Calculated properties

Q: What does HSE give for CrV3O8 [No. 8]?
A: The calculated band gap is 0.70 eV.

Q: What does r²SCAN give for Y2RhIr [No. 225]?
A: The calculated band gap is 0.00 eV.

Task: estimate the HSE result for MgTiCuZn [No. 216] (under 10 GPa).
Answer: calculated band gap 0.00 eV

Task: estimate the HSE result for C6H4IN3 [P21/c].
Answer: calculated band gap 3.67 eV

Q: What does r²SCAN give for AgIn3P2Se2 [No. 115]?
A: The calculated band gap is 0.43 eV.

Q: What does GGA-PBEsol give for a (010)-oriented surface of Sc2Te3 [No. 11] (8.1 Å thick)?
A: The calculated band gap is 0.95 eV.

Q: What does B3LYP give for Cs3Sb2Br9 [No. 164]?
A: The calculated band gap is 3.19 eV.
When it is measured, the optical gap is 2.3 eV (trigonal).

Q: What does HSE give for CsBa2VCl8 [P2/m]?
A: The calculated band gap is 2.88 eV.

Task: estimate the r²SCAN result for TiNbMnCo [F-43m].
Answer: calculated band gap 0.00 eV

Task: estimate the HSE result for KTlO2 [No. 166].
Answer: calculated band gap 2.08 eV

Task: estimate the r²SCAN result for Ba2YSnO6 [No. 225].
Answer: calculated band gap 0.00 eV

Task: estimate the HSE result for PrScOS2 [No. 129].
Answer: calculated band gap 0.00 eV

Q: What does r²SCAN give for Ba2LaFe3O9 [No. 123]?
A: The calculated band gap is 0.00 eV.

Task: estimate the HSE result for Pd2Ta5Mo2N6 [P63/mmc].
Answer: calculated band gap 0.00 eV

Q: What does HSE give for KPdTl [No. 11]?
A: The calculated band gap is 0.00 eV.

Task: estimate the SCAN0 result for CuAgCdGeS2Se2 [No. 5].
Answer: calculated band gap 1.98 eV

Q: What does HSE give for ordered Si1.5Ge0.5C [No. 119] ((100) biaxial strain, ε∥ = +3%, ε⊥ = 0)?
A: The calculated band gap is 0.00 eV.

Q: What does HSE give for TcSi15C16 [No. 217]?
A: The calculated band gap is 0.77 eV.

Q: What does HSE give for MnV(PO4)2 [P21/m]?
A: The calculated band gap is 1.35 eV.

Task: estimate the B1WC result for Li3VTe4 [P-43m].
Answer: calculated band gap 1.92 eV

Q: What does HSE give for MgCd2ZnTe4 [I-4]?
A: The calculated band gap is 2.07 eV.

Q: What does HSE give for V9S8 [No. 1]?
A: The calculated band gap is 0.73 eV.

Q: What does LDA give for Pb4MgS5 [No. 166] (under 2 GPa) (remark: doubtful: the gap is so narrow that the bands may be crossed or inverted)?
A: The calculated band gap is 0.11 eV.

Q: What does r²SCAN give for Ir2Si3 [No. 14]?
A: The calculated band gap is 0.00 eV.

Task: estimate the HSE06+D3 result for BaIn2O4 [No. 166].
Answer: calculated band gap 2.39 eV
Experimentally, BaIn2O4 (monoclinic, P21/c) has a band gap of 2.8 eV (powder, diffuse reflectance).

Task: estimate the HSE result for LaMn12 [No. 139].
Answer: calculated band gap 0.00 eV

Q: What does LDA give for HfTiRu2 [Fm-3m] (+1.2% biaxial strain in the (001) plane)?
A: The calculated band gap is 0.00 eV.

Task: estimate the HSE result for SnPO3F [No. 14].
Answer: calculated band gap 4.45 eV

Task: estimate the PBEsol+DMFT result for RuB [No. 71].
Answer: calculated band gap 0.00 eV

Task: estimate the r²SCAN result for Nd3Tl [No. 221] (remark: 4f levels left out).
Answer: calculated band gap 0.00 eV

Q: What does r2SCAN+D3(BJ)-ATM+SOC give for In3Al2P2As3 [No. 160] (in the In3Ga2P2As3 lattice)?
A: The calculated band gap is 1.05 eV.

Task: estimate the HSE result for Pb3In2O5Se [No. 123].
Answer: calculated band gap 0.73 eV